{"formula": "V5Ru", "sg": "Cmmm", "case": "-1.5% biaxial strain parallel to (100)", "xc": "PET-OMAD-S (machine-learned potential)", "remark": "without LO-TO splitting", "highest phonon wavenumber at q = 0 (without LO–TO splitting) [cm-1]": 313}
{"formula": "GaAlB2Sb4", "sg": "Cm", "xc": "GGA-PBEsol", "remark": "without LO-TO splitting", "highest phonon wavenumber at q = 0 (without LO–TO splitting) [cm-1]": 555}
{"formula": "europium dicarbide", "sg": "I4/mmm", "case": "+2% biaxial strain parallel to (001)", "xc": "r²SCAN", "remark": "without LO-TO splitting", "highest phonon wavenumber at q = 0 (without LO–TO splitting) [cm-1]": 1811, "experimental value": "unstrained EuC2 (C2/c): highest zone-centre phonon 1837 cm⁻¹ (powder, Raman)"}
{"formula": "Au5Ag", "sg": "Cmmm", "case": "+1% uniaxial strain along [010], other dimensions held", "xc": "PET-OMAD-S (machine-learned potential)", "remark": "without LO-TO splitting", "highest phonon wavenumber at q = 0 (without LO–TO splitting) [cm-1]": 147}